Table 1. Electron affinity of some elements
Element	EA (kJ/mol)
Nd	9.4
B	27
Zr	42
Bi	91
Dy	1.5
Ne	unbound